| compound | space group | case | theory | remark | result | expt. |
|---|---|---|---|---|---|---|
| Cd2Hg3ZnS6 | P3m1 | - | PET-OMat-S (machine-learned potential) | - | mean atomic volume 26 A^3/atom | - |
| MnSO3 | P21/c | - | r²SCAN+U | - | ΔE to next VB (same spin) 0.00 eV | - |
| trigonal Hf₂W₇ | #164 | - | PET-OMat-S (machine-learned potential) | - | c44 87.97 GPa; ν_H 0.340; longitudinal sound velocity v_l (polycrystalline) 4.414 km s⁻¹; polycrystalline transverse sound velocity 2.176 km s⁻¹; θ_D from the mean sound velocity 282.8 K | - |
| Ba2LaAc2AsS4 | I4/mmm | - | DFT-r2SCAN | - | net spin moment 0.0 μ_B/atom | - |
| La2Pd4Ge3Sb | P-4m2 | - | DFT-r2SCAN | - | La 5d projected DOS at the Fermi level (states/eV per La atom) 0.79; La 4f projected DOS at the Fermi level (states/eV per La atom) 0.11; Pd 4d projected DOS at the Fermi level (states/eV per Pd atom) 0.33; Ge 4s projected DOS at the Fermi level (states/eV per Ge atom) 0.076; Ge 4p projected DOS at the Fermi level (states/eV per Ge atom) 0.55; Sb 5s projected DOS at the Fermi level (states/eV per Sb atom) 0.076 | - |
| orthorhombic ZrAsTe | #71 | - | G₀W₀@HSE06 with spin-orbit coupling | - | E_inv (G0W0, negative for inverted bands) -1.82 eV; G₀W₀ margin of the topological class 1.81 eV | - |
| cubic Cs₂SrCdCl₆ | #225 | - | DFT-PBEsol | without LO-TO splitting | highest phonon wavenumber at q = 0 (without LO–TO splitting) 284 cm-1 | - |
| orthorhombic Ba₂In₃Bi₄ | #64 | - | r²SCAN+rVV10 | - | mean Bader charge on barium atoms 1.26 e; mean Bader charge on indium atoms 0.13 e; mean Bader charge on bismuth atoms -0.73 e | - |
| weberite-type Ag₂NiGaF₇(001) surface | - | terminated by 4 F over Ag₂Ga₂, from the bulk band edges | r²SCAN+U | - | surface ionization potential 6.4 eV | - |
| tetragonal Sc₅ZrAu₄ | #123 | - | DFT-r2SCAN | - | calculated band gap 0.0 eV | - |
| hexagonal ordered Ba₀.₅Sr₀.₅As | #189 | - | r²SCAN+rVV10 | - | calculated lowest direct bandgap 0.87 eV | - |
| rhombohedral Co₂Ni₄Cu | #166 | - | r²SCAN + SOC | - | orbital moment μ_L of Co for spins parallel to the c axis 0.073 μ_B; orbital moment μ_L of Co for spins parallel to the a axis 0.071 μ_B | - |
| K3(SeO4)F | I4/mcm | electrons | HSE06 + SOC | - | maximum PF/τ at 300 K 3.1 ×10¹⁰ W/(m K² s); maximum PF/τ at 600 K 8.7 ×10¹⁰ W/(m K² s); maximum PF/τ at 900 K 15 ×10¹⁰ W/(m K² s) | - |
| triclinic Fe₉F₃₁ | #1 | - | r²SCAN+U | - | net spin moment 0.1 μ_B/atom | - |
| monoclinic NiCo₄Pd | #10 | - | optB88-vdW | doubtful: it includes the strain energy of another functional's geometry | E_f 0.0 eV/atom | - |
| rhombohedral Sb₂TeSe₂ | #166 | - | r²SCAN+rVV10 and r²SCAN | - | average ion-clamped dielectric constant 27.07 | - |
| HfZrO4 | Pc | La on Zr's site next to Mg on Hf's site, an ordered alloy | DFT-r2SCAN | the host may rearrange around La_Zr–Mg_Hf(0); the host may rearrange around Mg_Hf(+1); a lower state of Mg_Hf(+1) may be missing | complex binding energy (La_Zr⁻ + Mg_Hf⁺ ⇌ (La_Zr–Mg_Hf)⁰, energy released on pairing) 1.39 eV | - |
| monoclinic Ca₂NiFeO₆ | #12 | - | r²SCAN+U | - | EFG tensor eigenvalue V_zz for Ca -2.00 ×10²¹ V/m²; quadrupole asymmetry parameter for calcium 0.45; abs(C_Q) for Ca 1.97 MHz; maximum calcium nuclear quadrupole resonance (NQR) frequency 0.413 MHz; EFG tensor eigenvalue V_zz for Ni -0.41 ×10²¹ V/m²; quadrupole asymmetry parameter for nickel 0.36 | - |
| MnSi4 | Im-3m | on the lattice of MnGe4 | MACE-MPA-0 (machine-learned potential) | without LO-TO splitting | highest phonon wavenumber at q = 0 (without LO–TO splitting) 301 cm-1 | - |
| monoclinic NbBi₂ | #12 | - | r²SCAN+rVV10 | - | average imaginary part of the interband relative permittivity (800–2500 nm) 23 | - |
| tetragonal K₂TeI₄ | #139 | - | DFT-PBEsol | - | c13 2.88 GPa; c33 14.64 GPa; c44 3.12 GPa; ν_H 0.282; longitudinal sound velocity v_l (polycrystalline) 2.018 km s⁻¹; polycrystalline transverse sound velocity 1.112 km s⁻¹ | - |
| monoclinic Ag₂HgSiSeS₃ | #8 | n-type conduction | HSE06 + SOC | - | highest power factor normalised by the relaxation time at 600 K with a Seebeck coefficient of magnitude no less than 100 microvolts per K 5.0 ×10¹⁰ W/(m K² s); highest power factor normalised by the relaxation time at 900 K with a Seebeck coefficient of magnitude no less than 100 microvolts per K 11 ×10¹⁰ W/(m K² s) | - |
| tetragonal TiTa₄Re₅ | #123 | at the lattice parameters of TiTa₄Mn₅ | LAK | - | calculated band gap 0.0 eV | - |
| monoclinic YSc₃Al₂N₆ | #12 | neutral missing nitrogen atom (v_N) (next to 2 Al and 4 Sc), 36-atom supercell | HLE16 | - | calculated largest gap near E_F 0.761 eV; calculated gap between the highest occupied and lowest unoccupied levels 0.000 eV | - |
| GaN | - | fluorine-germanium pair (Fᵢ–Ge_Ga) | DFT-r2SCAN | - | metastable (2+/+) thermodynamic transition level above the valence band edge -0.46 eV; metastable (+/0) thermodynamic transition level above the valence band edge -0.34 eV | - |
| Ca4MgAl10C10 | R3m | - | a photodiode's simulation (drift-diffusion, with HSE06's gap and AMSET on r²SCAN's bands) | - | photodiode f_3dB 20.08 GHz; efficiency-bandwidth product 20.06 GHz; saturation current density J_sat 3195.1 A/cm²; quantum efficiency at a wavelength of 405 nm 100 % | - |
| cubic ReO3 | Pm-3m | - | the Boltzmann equation for a metal (on r²SCAN's electron-phonon coupling, with PBEsol's spin-orbit correction) | - | r2SCAN electron mean free path at 300 K, including any spin-orbit correction 21.9 nm; phonon-limited electrical resistivity at 300 K 6.43 micro-ohm cm; 300 K resistivity of 8-nm-wide square nanowires from r2SCAN, corrected for spin-orbit interaction where applicable 14.3 micro-ohm cm; Drude momentum relaxation time of electrons at 300 K in r2SCAN, with any spin-orbit coupling correction included 23.5 fs; resistivity along the most resistive direction divided by that along the least resistive (r²SCAN, any spin-orbit correction included) 1.00; minimum over directions of the phonon-limited resistivity ρ at 300 K (r2SCAN, with SOC correction if any) 6.43 micro-ohm cm | resistivity 6.95 μΩ cm (300 K) |
| trigonal BaCeInBr₆ | #163 | - | r²SCAN+U | - | valence band edge splitting ΔE_v between spin channels 0.26 eV; energy separation between the spin-up and spin-down conduction band minima 0.84 eV | - |
| monoclinic LiCuCrF₆ | #15 | - | r²SCAN+U | - | E_f -2.7 eV/atom | - |
| SrHfS3 | P21/m | - | DFT-r2SCAN | - | conduction-band effective mass along b 0.31 m₀; m_e* at 3° from a 0.52 m₀; m_e* at 3° from the ab-plane normal 5.1 m₀ | - |
| TaV2In2C2 | P-3m1 | - | DFT-PBEsol | - | shear modulus G 91 GPa; modulus of elasticity 229 GPa | - |
| La2Ni4InGa | P-3m1 | - | DFT-r2SCAN | - | Im ε_inter at ħω = 0.5 eV 45; Im ε_inter at ħω = 0.75 eV 27; Im ε_inter at ħω = 1 eV 24; Im ε_inter at ħω = 1.25 eV 20; Im ε_inter at ħω = 1.5 eV 16; Im ε_inter at ħω = 2 eV 18 | - |